According to r2SCAN shifted to the HSE06 gap + SOC, TlLaSnBr6 (space group P-31c) has a refractive index for 589 nm light polarised normal to the c axis of 2.11 and a refractive index nc at 589 nm of 2.05.
At the r2SCAN shifted to the HSE06 gap level, LiYCr2O8 (space group I-4m2) shows a refractive index for 589 nm light polarised normal to the c axis of 2.18 and a refractive index nc at 589 nm of 2.31.
According to r2SCAN+rVV10 shifted to the HSE06 gap, Ba2TeBr2 (space group P-3m1) has a refractive index for 589 nm light polarised normal to the c axis of 2.12 and a refractive index nc at 589 nm of 2.08.
According to r2SCAN shifted to the HSE06 gap, Ca2LaAgS4 (space group P2/m) has a refractive index for 589 nm light polarised at an angle of 40° to the a-axis of 2.42, a refractive index along the b axis at 589 nm of 2.44 and a n at 589 nm along the indicatrix axis 21° from the crystallographic c axis of 2.49.
At the r2SCAN shifted to the HSE06 gap level, Na2C2 (space group Immm) shows an a-axis refractive index at 589 nm of 1.56, a refractive index along the b axis at 589 nm of 1.82 and a refractive index nc at 589 nm of 1.58.
At the r2SCAN shifted to the HSE06 gap level, MgB4O7 (space group Cmcm) shows an a-axis refractive index at 589 nm of 1.67, a refractive index along the b axis at 589 nm of 1.68 and a refractive index nc at 589 nm of 1.68.
At the r2SCAN shifted to the HSE06 gap + SOC level, BaAt2·2H2O (space group C2/c) shows a n at 589 nm along the indicatrix axis 3° from the crystallographic c axis of 2.12, a refractive index at 589 nm for light polarized almost perpendicular to the bc plane of 2.15 and a refractive index along the b axis at 589 nm of 2.15.
According to r2SCAN+rVV10 shifted to the HSE06 gap, MoTe2 (space group P-6m2) has a refractive index for 589 nm light polarised normal to the c axis of 5.07 and a refractive index nc at 589 nm of 4.18. Experiment gives MoTe2 (2H, P63/mmc) a refractive index of 4.84 (at 1550 nm, in the basal plane, spectroscopic ellipsometry) and a refractive index of 3.3 (at 1550 nm, along c, spectroscopic ellipsometry).